## MgGdPtGe₂ (space group No. 119)
DFT (PBEsol) results
remark: without LO-TO splitting
highest optical phonon frequency at Γ: 310 cm⁻¹

## Ba₈PtAu₂Zn (space group No. 10)
r2SCAN meta-GGA results
local magnetic moment on Zn: 0.12 Bohr magnetons

## YZn₁₆Hf₇O₃₂ (space group No. 12)
r²SCANh results
theoretical density: 6.69 g/cm³
E_hull (compound itself excluded from the hull): 101 meV per atom

## AgPdRhO₄ (space group No. 74), (001) surface, terminated by half a plane of Ag over 2 O, from the bulk band edges
HSE06 hybrid DFT results
surface ionisation energy: 5.64 eV

## Na₃Tl₃SrI₈ (space group No. 166)
r²SCAN+rVV10 results
electric field gradient V_zz at Na: -0.048 ×10²¹ V/m²
sodium electric field gradient (EFG) asymmetry parameter: 0.12
unsigned quadrupole coupling constant (QCC) of Na: 0.120 MHz
highest-frequency Na NQR line: 0.060 MHz
electric field gradient V_zz at Tl: -3.27 ×10²¹ V/m²
thallium electric field gradient (EFG) asymmetry parameter: 0.17

## Lu₃YO₆ (space group No. 148)
PBE0 results
mean atomic volume: 14.3 Å^3/atom

## SrVGe₃ (space group No. 194)
r2SCAN meta-GGA results
largest spin magnetic moment in an atom-centered sphere: 0.80 Bohr magnetons
E(best non-AM order) − E(best AM order): -2.9 meV per magnetic atom

## CuGaSe₂(110) with a GaP(110) overlayer
r²SCAN+rVV10 results
work per unit area to separate the interface into two free surfaces: 1.56 J m⁻²
smallest cross-interface atomic separation: 2.21 angstrom
interface dipole (ID): 0.0133 eV

## ZnGa4Al7 (space group P-3m1)
r2SCAN meta-GGA results
volume-normalized absorption cross section of a small nanosphere in water (400–700 nm): 2.2 μm²/μm³
volume-normalized absorption cross section of a small nanosphere in water (700–1350 nm): 0.68 μm²/μm³

## SrMg₂Al (space group No. 63)
r2SCAN meta-GGA results
ε_2^inter(3 eV): 6.5
ε_2^inter(5 eV): 2.1

## SrSi7P10 (space group P1), Si on P's site, site 1a at 0.92 0.64 0.16
HSE06 hybrid DFT results
transition level ε(1+/1-) measured from the VBM: 1.01 eV
transition level ε(1+/1-) measured down from the CBM: 0.35 eV

## Sr₃CaIrO₆ (space group No. 167), (022̄1) surface, terminated by O over SrCaO (out of SrCaO₂) and O, from the bulk band edges
HSE06 hybrid DFT results
surface ionisation energy: 3.62 eV

## CsPdI₂Br₆ (space group No. 5)
r²SCAN+rVV10 results
number of 5p electrons per cesium atom in filled states: 6.0
VBM-referenced center of mass of the occupied Cs 5p partial DOS: -7.59 eV
number of 4d electrons per palladium atom in filled states: 8.7
VBM-referenced center of mass of the occupied Pd 4d partial DOS: -3.08 eV
number of 5p electrons per iodine atom in filled states: 4.8
VBM-referenced center of mass of the occupied I 5p partial DOS: -1.92 eV

## CuMn2Te4 (space group Fd-3m)
r²SCAN+rVV10 results
size of the spin moment per manganese atom with spin-orbit interaction included: 3.91 Bohr magnetons
net spin magnetic moment including spin–orbit interaction: 7.19 μB per formula unit

## Co2Si2Ge (space group P-3m1)
HSE06 hybrid DFT results
N(E) within ~0.2 eV of E_F: 0.245 states/eV per atom

## Y₂Sc₂CSb₂ (space group No. 139)
r2SCAN meta-GGA results
mean atomic spin moment of yttrium including its induced spin density: 0.26 Bohr magnetons
mean atomic spin moment of scandium including its induced spin density: 0.35 Bohr magnetons

## ScTaGe (space group No. 129)
r2SCAN meta-GGA results
ε_2^inter(3 eV): 16
ε_2^inter(5 eV): 7.4

## ScMg (space group No. 59)
r2SCAN meta-GGA results
ρ × λ (worst axis): 28.8 ×10⁻¹⁶ Ω m²
transport spin polarization P_t: -11 %

## ordered Mg₀.₅Cd₀.₅S (space group No. 141), temperature: 300 K
r2SCAN meta-GGA results
median heat-carrier MFP: 81 nm
median heat-carrier speed: 2.9 km s⁻¹
median lifetime of the phonons responsible for heat conduction: 30 ps

## ordered Cd₀.₂₅Zn₀.₇₅Te (space group No. 215), lithium atom occupying a zinc lattice site
HSE06 hybrid DFT results
transition level ε(0/1-) measured from the VBM: 0.08 eV
transition level ε(0/1-) measured down from the CBM: 1.96 eV

## MgGeP2 (space group I-42d)
HSE06 hybrid DFT results
remark: without LO-TO splitting
highest optical phonon frequency at Γ: 393 cm⁻¹

## Ni₂IrSe₄ (space group No. 74)
r2SCAN meta-GGA results
number of 3d electrons per nickel atom in filled states: 8.7
band center ε_3d − E_F of occupied Ni states: -2.21 eV
number of 5d electrons per iridium atom in filled states: 7.7
band center ε_5d − E_F of occupied Ir states: -3.06 eV
number of 4p electrons per selenium atom in filled states: 4.4
band center ε_4p − E_F of occupied Se states: -4.17 eV

## ordered Hg₀.₅Zn₀.₅Te (space group No. 122), (110) surface, terminated by Te over HgZn
r²SCAN+rVV10 results
mean tensile surface stress (τ_11 + τ_22)/2: 0.3 N/m

## cubic BAs (space group F-43m)
BEEF-vdW results
mean atomic volume: 14.1 Å^3/atom
experiment: volume 13.63 Å³/atom (diffraction)